Computed values

crystal; space group; case; functional; result; measured
Hf2FePt9; P4/mmm; -; r2SCAN; "mean Bader basin volume V_Bader of Hf 11.2 Å^3; mean Bader basin volume V_Bader of Fe 9.9 Å^3; mean Bader basin volume V_Bader of Pt 17.2 Å^3"; -
ZnGeAs2; R3m; -; r2SCAN; "R at λ = 450 nm 37 %; R at λ = 550 nm 33 %; R at λ = 633 nm 31 %; R at λ = 650 nm 31 %"; -
YTh2Sn2S3; I4/mmm; (103) face; r2SCAN+rVV10; γ_surf 1.0 J/m²; -
La2Zn3Al; Imm2; -; r2SCAN; "worst-axis ρ0λ 18.7 ×10⁻¹⁶ Ω m²; spin polarization of the current 15 %"; -
chalcopyrite AgGaSe2; I-42d; -; an optimally tuned hybrid with spin-orbit coupling; calculated band gap Eg 1.7 eV; band gap = 1.7 eV (optical absorption edge)
LaSeF; P-6m2; -; r2SCAN; "average phonon frequency of the La atoms 121 1/cm; average phonon frequency of the Se atoms 129 1/cm; average phonon frequency of the F atoms 268 1/cm"; -
YAgIn; P-62m; -; r2SCAN; "λ_dip (reflectance) 460 nm; reflectance at the dip 45 %"; -
Tl3PmSe3; P21/m; -; r2SCAN+rVV10 shifted to the HSE06 gap; "long-wavelength index of refraction 2.86; clamped-ion dielectric permittivity ε(∞) 8.16; real part of the complex refractive index at 589 nm 3.36; long-wavelength birefringence 0.070; birefringence at 589 nm 0.152; absorption threshold for vertical transitions at α = 1 μm⁻¹ 2.02 eV"; -